Calculated properties

DFT-r2SCAN run on AuHf3N2 in P63/mmc finished: E_hull = 99 meV per atom, E_coh per atom = 6.74 eV/atom, electronic density of states at the Fermi level N(E_F) = 0.55 per eV per atom, bare electronic specific heat coefficient γ = 7.74 mJ/(mol K²), crystal density = 14.59 g/cm³, formation enthalpy with spin-orbit coupling = -1.399 eV/atom
DFT-r2SCAN run on RhPd3Pt8 in P1 finished: E_hull = 13 meV per atom, E_coh per atom = 5.29 eV/atom, electronic density of states at the Fermi level N(E_F) = 1.34 per eV per atom, bare electronic specific heat coefficient γ = 38.0 mJ/(mol K²), crystal density = 18.17 g/cm³, formation enthalpy with spin-orbit coupling = -0.025 eV/atom
DFT-r2SCAN run on Ba₆RuAu in R3̄, rhombohedral finished: E_hull = 84 meV per atom, E_coh per atom = 2.88 eV/atom, electronic density of states at the Fermi level N(E_F) = 0.62 per eV per atom, bare electronic specific heat coefficient γ = 11.68 mJ/(mol K²), crystal density = 4.69 g/cm³, formation enthalpy with spin-orbit coupling = -0.129 eV/atom
r2SCAN+rVV10 run on NH₄Te₂·NH₃ in P1, triclinic finished: E_hull = 10 meV per atom, E_coh per atom = 3.09 eV/atom, electronic density of states at the Fermi level N(E_F) = 0.11 per eV per atom, bare electronic specific heat coefficient γ = 3.0 mJ/(mol K²), crystal density = 3.25 g/cm³, formation enthalpy with spin-orbit coupling = -0.279 eV/atom
DFT-r2SCAN run on CeNiSi₂ in Cmcm, orthorhombic finished: E_hull = 0.0 meV per atom, E_coh per atom = 5.34 eV/atom, electronic density of states at the Fermi level N(E_F) = 0.94 per eV per atom, bare electronic specific heat coefficient γ = 8.88 mJ/(mol K²), crystal density = 6.25 g/cm³; vs experiment: Sommerfeld coefficient = 56.8 mJ/(mol K²) (roughly, after subtracting the heat capacity of LaNiSi₂, from the specific heat, on a single crystal), density = 6.12 g/cm³ (CeNiSi2 type, X-ray density, X-ray diffraction)
DFT-r2SCAN run on SmAg2Ge2 in I4/mmm finished: E_hull = 0.0 meV per atom, electronic density of states at the Fermi level N(E_F) = 0.20 per eV per atom, bare electronic specific heat coefficient γ = 2.35 mJ/(mol K²), crystal density = 8.51 g/cm³
DFT-r2SCAN run on Ca₂Cu₃Al in P6₃/mmc, hexagonal finished: E_hull = 42 meV per atom, E_coh per atom = 3.42 eV/atom, electronic density of states at the Fermi level N(E_F) = 0.47 per eV per atom, bare electronic specific heat coefficient γ = 6.66 mJ/(mol K²), crystal density = 4.57 g/cm³
r2SCAN+rVV10 run on Bi₄Te₅Se in C2/m, monoclinic finished: E_hull = 99 meV per atom, E_coh per atom = 2.75 eV/atom, electronic density of states at the Fermi level N(E_F) = 0.04 per eV per atom, bare electronic specific heat coefficient γ = 0.9 mJ/(mol K²), crystal density = 7.37 g/cm³, formation enthalpy with spin-orbit coupling = -0.140 eV/atom
DFT-r2SCAN run on La₆AgAu₃ in P2₁/m, monoclinic finished: E_hull = 38 meV per atom, E_coh per atom = 4.25 eV/atom, electronic density of states at the Fermi level N(E_F) = 0.83 per eV per atom, bare electronic specific heat coefficient γ = 19.7 mJ/(mol K²), crystal density = 8.59 g/cm³, formation enthalpy with spin-orbit coupling = -0.594 eV/atom
DFT-r2SCAN run on Ca3In2 in P42/mnm finished: E_hull = 16 meV per atom, E_coh per atom = 2.71 eV/atom, electronic density of states at the Fermi level N(E_F) = 0.58 per eV per atom, bare electronic specific heat coefficient γ = 6.85 mJ/(mol K²), crystal density = 3.72 g/cm³
DFT-r2SCAN run on BaPt₅Si₂ in Immm, orthorhombic finished: E_hull = 47 meV per atom, E_coh per atom = 5.79 eV/atom, electronic density of states at the Fermi level N(E_F) = 0.37 per eV per atom, bare electronic specific heat coefficient γ = 6.88 mJ/(mol K²), crystal density = 13.66 g/cm³, formation enthalpy with spin-orbit coupling = -0.785 eV/atom
DFT-r2SCAN run on CoNiAl₂ in P4/mmm, tetragonal finished: E_hull = 0.0 meV per atom, E_coh per atom = 4.75 eV/atom, electronic density of states at the Fermi level N(E_F) = 0.33 per eV per atom, bare electronic specific heat coefficient γ = 3.12 mJ/(mol K²), crystal density = 6.14 g/cm³
DFT-r2SCAN run on InW₃O₉ in P6mm, hexagonal finished: E_hull = 11 meV per atom, E_coh per atom = 6.15 eV/atom, electronic density of states at the Fermi level N(E_F) = 0.11 per eV per atom, bare electronic specific heat coefficient γ = 3.2 mJ/(mol K²), crystal density = 7.45 g/cm³, formation enthalpy with spin-orbit coupling = -2.150 eV/atom
DFT-r2SCAN run on CoPt₁₂Zn₃ in P4/mmm, tetragonal finished: E_hull = 0.0 meV per atom, E_coh per atom = 5.14 eV/atom, electronic density of states at the Fermi level N(E_F) = 0.76 per eV per atom, bare electronic specific heat coefficient γ = 28.6 mJ/(mol K²), crystal density = 18.34 g/cm³, formation enthalpy with spin-orbit coupling = -0.288 eV/atom
DFT-r2SCAN run on La₂NiRu₃ in R3̄m, rhombohedral finished: E_hull = 3 meV per atom, E_coh per atom = 5.43 eV/atom, electronic density of states at the Fermi level N(E_F) = 0.49 per eV per atom, bare electronic specific heat coefficient γ = 6.90 mJ/(mol K²), crystal density = 9.73 g/cm³
r2SCAN+U run on Ag₂FeTeO₆ in R3̄, rhombohedral finished: E_hull = 109 meV per atom, electronic density of states at the Fermi level N(E_F) = 0.60 per eV per atom, bare electronic specific heat coefficient γ = 14.2 mJ/(mol K²), crystal density = 7.14 g/cm³, formation enthalpy with spin-orbit coupling = -0.877 eV/atom